Laboratory data

formula	unit cell volume (experimental) [Å³]
LaCoGe3 (tetragonal BaNiSn3 type, I4mm, 10 atoms per cell, 300 K, powder X-ray diffraction)	186.9
TbCuS2 (P21/c, Z = 4, diffraction)	296.9
UTeAs (P4/nmm, Z = 2, diffraction)	152.2
EuAuP (P63/mmc, 6 atoms per cell)	133
RhAs3 (skutterudite, Im-3, Z = 8, 298 K)	603.5
Y2O2S (hexagonal, P-3m1, Z = 1)	81.9
AgH8C3S3N5 (C2/c, Z = 8, 100 K, diffraction)	1932
BaPaO3 (cubic perovskite, Pm-3m, Z = 1)	88.12